DFT results

## lanthanum oxyiodide (P4/nmm, No. 129)
r2SCAN+rVV10 results
volume: 26.3 Å³ per atom
experiment: volume 26.12 Å³/atom (diffraction)

## rutile MgF2 (P42/mnm), at 6 GPa
HSE06@PBE results
computed smallest direct gap: 9.672 eV
experiment: MgF2 (P42/mnm) at ambient pressure: band gap 12.4 eV (reflectance)

## α-aluminum fluoride (R3̄c, No. 167), at 5 GPa
GGA-PBEsol results
lowest optical phonon at the zone centre (negative if imaginary): 176.7 cm⁻¹
mean lattice thermal conductivity at 300 K: 22.90 W/(m K)
lattice thermal conductivity across the c axis at 300 K: 19.08 W/(m K)
lattice thermal conductivity along the c axis at 300 K: 30.55 W/(m K)
mean lattice thermal conductivity at 300 K with a single isotope of each element: 22.90 W/(m K)
experiment: AlF3 (phase not stated): thermal conductivity 0.31 W/(m K) (cross-plane, 0.194-0.544 um film on sapphire)

## diamond (carbon), at 5 GPa
GGA-PBEsol results
remark: without LO-TO splitting
highest zone-center phonon: 1324 cm⁻¹
experiment: C (diamond, Fd-3m) at ambient pressure: highest zone-centre phonon 1332 cm⁻¹ (single crystal, Raman)

## Li₃ZnSbO₅ (Cm, No. 8)
r²SCAN results
density: 5.00 g/cm³
energy above competing phases: 21 meV/atom
cohesive energy: 4.20 eV/atom

## 2H-tin disulfide (P3̄m1, No. 164), -1% biaxial strain in the (0001) plane
GW (G0W0@PBE) results
computed band gap: 2.07 eV
experiment: unstrained SnS2 (CdI2 type, berndtite, P-3m1): band gap 2.2 eV

## Li₂Hf₃O₇ (P6₃, No. 173)
HSE results
magnetic moment: 0.00 μB per atom

## potassium cyanate (R3m, No. 160)
B3LYP results
computed least direct gap: 6.22 eV
density: 1.63 g/cm³

## Li₇Zr₂Tl₃ (I4/mmm, No. 139)
r²SCAN results
volume: 17.5 Å³ per atom

## BaCo₂O₄ (I4̄, No. 82)
r2SCAN+U results
volume: 15.8 Å³ per atom

## VMoN₂ (P3̄m1, No. 164), (101̄0) slab, 7.3 Å film
LDA results
density of states within about 0.2 eV of the Fermi level: 0.658 states/eV per atom

## WNb (Pm3̄m, No. 221)
revPBE results
formation energy: -0.04 eV per atom